K6Tl2Sb3 in C2/c, #15 | r2SCAN+rVV10 | hole effective mass at 16° from the normal to the bc plane: 0.56 m0 | mh* (16° from c): 3.7 m0 | hole effective mass along b: 4.9 m0
MgZnSeS in P3m1, #156 | DFT-r2SCAN | elastic constant C11: 92.1 GPa | elastic constant C12: 45.7 GPa | elastic constant C13: 39.0 GPa | elastic constant C33: 114 GPa | elastic constant C44: 19.5 GPa | elastic constant C14: -0.2 GPa
Y2Mg3In4 in Cmce | DFT-r2SCAN | plasma frequency ωp: 3.32 eV | rms Fermi velocity ⟨v_F²⟩^(1/2): 4.83 ×10⁵ m/s | product of resistivity and mean free path: 23.2 ×10⁻¹⁶ Ω m² | ωp,min: 2.58 eV | maximum plasma energy ħω_p: 3.75 eV | resistivity scaling figure of merit ρλ for the best axis: 18.5 ×10⁻¹⁶ Ω m²
BaAlNbO5 in C2/c, #15, K on the Ba site (KBa) | r2SCAN with HSE06 band edges (remark: further charges may be stable) | trap level Et − Ev (0/1-): 1.18 eV | trap depth Ec − Et (0/1-): 3.30 eV
yellow-phase RbSnI3 in Pnma | r2SCAN+rVV10 | average Bader charge of Rb: 0.84 e | average Bader charge of Sn: 0.97 e | average Bader charge of I: -0.60 e
MgPb3Se3Te in Pmm2, #25 | DFT-r2SCAN (remark: doubtful) | me*: 0.15 m0
Tl2HgSiSe4 in I-42m, #121 | r2SCAN+rVV10 | atomic volume: 26.9 Å^3/atom
Hg2SnSe4 in I-4, #82 | a fit to the RPA's screening (on r2SCAN's bands) | range-separation parameter μ: 1.18 Å⁻¹
Cr5B6 in Cmmm, #65 | DFT-r2SCAN | density of electronic states at εF: 0.48 per eV per atom
LiSiBO4 in I-4, #82 | r2SCAN+rVV10 | atomic volume: 9.3 Å^3/atom [experiment: volume 9.29 Å³/atom (diffraction)]
Ba2P7Br in P21/m, #11, electrons | HSE06 + spin-orbit coupling | max. power factor/τ (Seebeck magnitude ≥ 100 μV/K, T = 300 K): 8.2 ×10¹⁰ W/(m K² s)
CsRb2PuCl8 in P2/m, #10 | r2SCAN+rVV10 | ΔEf: -2.04 eV atom⁻¹
paraelectric SbSI in Pnma, #62, T/K = 300 | r2SCAN+rVV10 | v_median of heat carriers along the axis of smallest κ: 0.88 km/s | median τph (heat carriers, lowest-κ direction): 12 ps
MgMnPt2 in Cmmm | DFT-HSE06 | theoretical energy band gap: 0.00 eV
Rb2InGaAs2H2 in P3m1, 3 + 3 superlattice | PET-OMAD-S (machine-learned potential) | ΔEf: -0.35 eV atom⁻¹
chalcopyrite CuGaS2 in I-42d | r2SCAN+rVV10 | shear elastic modulus: 39 GPa | Young's modulus (Y): 102 GPa
CaFe(SO4)2 in C2/m, #12 | r2SCAN+U | magnetic moment: 0.00 μB/atom
Ba2ZnIn3Ga4 in P-4m2, #115 | DFT-r2SCAN | ΔEf: -0.45 eV atom⁻¹
type-IV clathrate Si in P6/mmm, #191, T/K = 300 | DFT-r2SCAN | median phonon mean free path for heat conduction: 650 nm | median heat-carrier speed: 4.5 km/s | median lifetime of heat-carrying phonons: 140 ps
β-cristobalite-type GeO2 in I-42d, #122, under biaxial strain of +2% in the (001) plane | GW (G0W0 from r2SCAN) | theoretical energy band gap: 6.85 eV [experiment: unstrained GeO2 (rutile, P42/mnm): band gap 4.6 eV (single crystal, spectroscopic ellipsometry)]
Hf3Zr2VN6 in P3m1, #156, under biaxial strain of -1% in the (0001) plane | DFT-HSE06 | N(E) within ~0.4 eV of EF: 0.275 states/eV per atom | E_strain: 4.482 meV atom⁻¹ | mean in-plane normal stress in the tension-positive convention: -6.664 GPa
Mn3Ge in P63/mmc | DFT (LDA) | N(E) within ~0.2 eV of EF: 1.461 states/eV per atom | spin polarization ratio near the Fermi energy: 52.19 % | max. atomic spin moment ms: 1.204 Bohr magnetons | magnetocrystalline anisotropy energy (MAE, easy axis positive): -0.118 meV atom⁻¹ | volumetric magnetocrystalline anisotropy Kmc (positive for easy axis, negative for easy plane): -1.710 MJ/m³ | element-resolved orbital moment for the most magnetic element: 0.012 Bohr magnetons [experiment: ordered moment 2.4 μB (D0_19, for Mn, 77 K, composition Mn3.4Ge); Mn3Ge (D0_22, I4/mmm): magnetic anisotropy constant 0.91 MJ/m³ (298 K)]
Cu3Cd2Mn3Tc8O24 in Pm-3 | r2SCAN+U | theoretical min. direct gap: 0.42 eV
Sr3ZnGa in Cmcm, #63 | r2SCAN+rVV10 | density of electronic states at εF: 0.63 per eV per atom